Computed values

When Mg3P2 (C2/m) is calculated with DFT-r2SCAN, the average volume per atom is 22 A^3/atom. Experimentally, Mg3P2 (Pn-3m) has a volume of 20.75 Å³/atom (diffraction). We ran r²SCAN+rVV10 on K4HBr3 (Pm-3m) and found that its average volume per atom is 33 A^3/atom. When Zn2P2Se6 (P-31c) is calculated with HSE06+D3, the average volume per atom is 22 A^3/atom. We ran DFT-r2SCAN on Ti3Mo2Si3C (P4/mmm) and found that its average volume per atom is 14 A^3/atom. When Li2CaSiO4 (I-42m) is calculated with DFT-r2SCAN, the average volume per atom is 10 A^3/atom. Experimentally, Li2CaSiO4 (I-42m) has a volume of 10.33 Å³/atom (diffraction). When ordered Mg0.5Cd0.5S (Pmc2_1) is calculated with r²SCAN+rVV10, the average volume per atom is 24 A^3/atom. When Ac2CoRhO6 (R-3) is calculated with r²SCAN+U, the average volume per atom is 13 A^3/atom. We ran EAM (force field) on beta1-Cu3Al (Fm-3m) and found that its average volume per atom is 13 A^3/atom. We ran DFT-PBE on BaLaMnH6 (P4/nmm) and found that its average volume per atom is 12 A^3/atom. When LiRhAlSi (F-43m) is calculated with DFT-r2SCAN, the average volume per atom is 13 A^3/atom. We ran MACE-MPA-0 (machine-learned potential) on alpha-GeTe (R3m) and found that its average volume per atom is 29 A^3/atom. In the lab, GeTe (Fm-3m) shows a volume of 26.81 Å³/atom (diffraction). We ran PET-MAD-S 1.6 (machine-learned potential) on nickeline (NiAs) (P63/mmc) and found that its average volume per atom is 14 A^3/atom. As measured, it has a volume of 14.07 Å³/atom (diffraction). When Ca3Au4P4 (P-3m1) is calculated with r²SCAN+rVV10, the average volume per atom is 20 A^3/atom. We ran DFT-PBEsol on ferroselite (FeSe2) ([001] axis strained uniaxially by +1%) and found that its average volume per atom is 16 A^3/atom. In experiments on unstrained FeSe2 (Pnnm), the volume is 16.51 Å³/atom (148 K, diffraction). When antifluorite Li2Se (Fm-3m) is calculated with DFT-r2SCAN, the average volume per atom is 18 A^3/atom. In the lab, Li2Se (Fm-3m) shows a volume of 18.05 Å³/atom (diffraction). When CsPd4Si4 (I4/m) is calculated with r²SCAN+rVV10, the average volume per atom is 18 A^3/atom. We ran DFT-PBE on Co3Ni (Pm-3m) and found that its average volume per atom is 11 A^3/atom. We ran DFT-r2SCAN on LiGaAl (P63/mmc) and found that its average volume per atom is 17 A^3/atom. We ran vdW-DF-C09 on WP (P-6m2) and found that its average volume per atom is 14 A^3/atom. In the lab, WP (Pnma) shows a volume of 14.39 Å³/atom (diffraction). When LiNiF6 (R-3) is calculated with r²SCAN+U, the average volume per atom is 10 A^3/atom. When Np3Ir3Ga8 (C2/m) is calculated with DFT-r2SCAN, the average volume per atom is 18 A^3/atom. When Li2RuZnP2 (P4/nmm) is calculated with DFT-r2SCAN, the average volume per atom is 16 A^3/atom. When BaIrP (P2_13) is calculated with DFT-r2SCAN, the average volume per atom is 23 A^3/atom. We ran DFT-r2SCAN on Tl4PbTe3 (I4/mcm) (+0.75% biaxial strain parallel to (001)) and found that its average volume per atom is 34 A^3/atom. Experiment gives unstrained Tl4PbTe3 (I4/mcm) a volume of 31.96 Å³/atom (diffraction).